## TaAu$_3$ [Fm$\bar{3}$m]
GGA-PBE results
D(E) averaged from about 0.4 eV below to about 0.4 eV above E$_F$: 0.391 states/eV per atom

## Sc$_2$MgGaC [P4/mmm]
r²SCAN results
cell volume per atom: 17.3 Å³/atom

## CoFeO3 [C2/m]
r²SCAN+U results
max. atomic moment: 3.86 μ_B
spontaneous magnetization: 0.22 T
magnetic energy difference ΔE = E$_{other}$ − E$_{FM}$ (lowest-energy other order): -278 meV per magnetic atom

## mercury sulfide [P3$_1$21]
GGA-PBEsol results
volumetric mass density: 9.377 g/cc
mean distance to the closest neighbouring atom: 2.655 angstrom
cell length a: 3.874 angstrom
lattice parameter c: 9.511 angstrom
min. NN distance for Hg: 2.655 angstrom
experiment: density 8.2 g/cm³ (cinnabar), a = 4.149, c = 9.495 Å (α, cinnabar)

## cubic BaF2 [Fm-3m], -2.4% uniaxial strain along [001]
GGA-PBEsol results
calculated direct band gap: 6.779 eV
experiment: unstrained BaF2 (Fm-3m): smallest direct gap 11.0 eV (far-UV reflectance)

## O3-NaScO$_2$
GGA-PBEsol results
VRH shear modulus G: 75.83 GPa
polycrystalline Young's modulus (Hill): 185.6 GPa
second-order elastic constant C$_{11}$: 277.6 GPa
second-order elastic constant C$_{12}$: 70.40 GPa
second-order elastic constant C$_{13}$: 40.93 GPa

## Sr$_3$Hg$_2$ [P4/mbm]
r²SCAN results
calculated VBM–CBM gap: 0.00 eV

## Li$_2$PdSb [F$\bar{4}$3m]
linear response in PBEsol results
EPC constant λ: 0.41

## YNbB$_4$ [Pbam]
r²SCAN results
volumetric mass density: 5.65 g/cc
energy relative to competing phases: 118 meV atom⁻¹
cohesive energy of the solid: 6.56 eV per atom
density of states at the Fermi energy: 0.14 per eV per atom

## ThFe$_2$H$_2$ [P6/mmm]
PET-OMat-S (machine-learned potential) results
wavenumber of the lowest-lying optical phonon at the Brillouin zone centre (negative if imaginary): 110.8 cm⁻¹

## TlSb2O3I [R3]
r²SCAN+rVV10 results
volumetric mass density: 5.85 g/cc
energy relative to competing phases: 115 meV atom⁻¹
cohesive energy of the solid: 3.69 eV per atom

## Th$_2$Rh$_2$Pb [Immm]
r²SCAN results
total magnetic moment per atom: 0.00 μB/atom

## SnSi$_3$C$_4$ [P$\bar{4}$3m], +0.8% uniaxial strain along [111]
r²SCAN results
wavenumber of the lowest-lying optical phonon at the Brillouin zone centre (negative if imaginary): 227.6 cm⁻¹
direction-averaged optical dielectric constant: 7.359
direction-averaged n(0): 2.713

## Cs$_2$NaGaP$_2$ [Ibam]
r²SCAN+rVV10 results
volumetric mass density: 4.07 g/cc
energy relative to competing phases: -47 meV atom⁻¹
cohesive energy of the solid: 2.76 eV per atom
experiment: Cs2NaGaP2 (phase not stated): density 4.01 g/cm³ (orthorhombic, X-ray density)

## KClO4 [C2/c]
r²SCAN results
cell volume per atom: 14.7 Å³/atom
experiment: KClO4 (Pnma): volume 14.80 Å³/atom (120 K, diffraction)

## NaMgP [P6$_3$/mmc]
r²SCAN results
heat of formation: -0.63 eV per atom

## AuTh$_2$N$_2$ [I4/mmm]
r²SCAN results
calculated VBM–CBM gap: 0.00 eV

## NaCd$_3$Sn [I4/mmm]
r²SCAN results
heat of formation: -0.09 eV per atom

## copper(III) fluoride [R$\bar{3}$c]
r²SCAN results
max. atomic moment: 1.13 μ_B
spontaneous magnetization: 0.00 T
magnetic energy difference ΔE = E$_{other}$ − E$_{FM}$ (lowest-energy other order): -156 meV per magnetic atom

## LaFe$_2$Pt$_3$ [P6/mmm]
r²SCAN results
volumetric mass density: 12.98 g/cc
energy relative to competing phases: 88 meV atom⁻¹
cohesive energy of the solid: 5.69 eV per atom
density of states at the Fermi energy: 0.51 per eV per atom

## Mg6Ni7Be16 [Fm-3m]
r²SCAN results
volumetric mass density: 3.73 g/cc
cohesive energy of the solid: 3.78 eV per atom
density of states at the Fermi energy: 0.425 per eV per atom

## HfTaCN [P3m1], on the lattice of HfZrCN
GGA-PBEsol results
bulk resistivity at room temperature: 33.8 micro-ohm cm

## sodium hexafluorophosphate [Fm$\bar{3}$m]
vdW-DF-C09 results
calculated direct band gap: 7.083 eV

## GeSb2O6 [P312]
HSE results
calculated smallest valence-to-conduction band separation at the same k-point: 3.25 eV